Simulation summary

| formula | space group | case | theory | remark | volume [Å³/atom] | expt. |
|---|---|---|---|---|---|---|
| tetragonal Ti<sub>4</sub>FeIr | P4/mmm | - | r2SCAN | - | 15 | - |
| ScCo3B2 | P6/mmm | no spin | r2SCAN | - | 10 | ScCo3B2 (P6/mmm): volume = 10.27 Å³/atom (diffraction) |
| orthorhombic Rb<sub>2</sub>PbO<sub>3</sub> | Pnma | - | PBEsol | - | 20 | volume = 20.16 Å³/atom (diffraction) |
| orthorhombic MgPt<sub>4</sub>Ni<sub>2</sub>Pd<sub>2</sub> | Imm2 | - | vdW-DF2 | doubtful | 16 | - |
| ScOBr | R-3m | - | r2SCAN+rVV10 | - | 18 | ScOBr (Pmmn): volume = 20.36 Å³/atom (293 K, diffraction) |
| Al<sub>2</sub>Cu<sub>2</sub>PtRu | #42 | - | r2SCAN+rVV10 | - | 14 | - |
| Hf2GaSb3 | P-4m2 | at 6 GPa | r2SCAN | - | 21 | - |
| tetragonal Ca<sub>3</sub>Sc<sub>2</sub>O<sub>6</sub> | I4/mmm | 6 GPa | r2SCAN+SOC | - | 13 | - |